Computed values

Calculations on Na2MoPdAs2 (space group P21/m, monoclinic) with r²SCAN yield a cell volume per atom of 19.8 Å³/atom.
With PET-MAD-S 1.6 (machine-learned potential), we obtain for hcp Zn ((11-20)-plane biaxial strain: +3%) (remark: doubtful: it relaxed to a cell whose proportions differ from the given one's by over 8%) a cell volume per atom of 15.9 Å³/atom. As measured, unstrained Zn (P63/mmc) has a volume of 15.21 Å³/atom (diffraction).
Calculations on La2SiCl2 (space group P-3m1) with r²SCAN yield a cell volume per atom of 30.6 Å³/atom.
Calculations on KRh2P2 (space group I4/mmm, tetragonal) with r²SCAN yield a cell volume per atom of 20.0 Å³/atom. In the lab, it shows a volume of 19.59 Å³/atom (diffraction).
Calculations on V2Si (space group I4/mmm, tetragonal) with PBE yield a cell volume per atom of 13.1 Å³/atom.
With HSE06+D3, we obtain for ottemannite Sn2S3 (space group Pnma, orthorhombic) a cell volume per atom of 22.3 Å³/atom. When Sn2S3 (Pnma) is measured, the volume is 23.28 Å³/atom (diffraction).
With PET-MAD-S 1.6 (machine-learned potential), we obtain for InPd2Sb (space group P-6m2, hexagonal) a cell volume per atom of 20.3 Å³/atom.
With r²SCAN, we obtain for LuAu3 (space group Pmmn, orthorhombic) a cell volume per atom of 19.0 Å³/atom.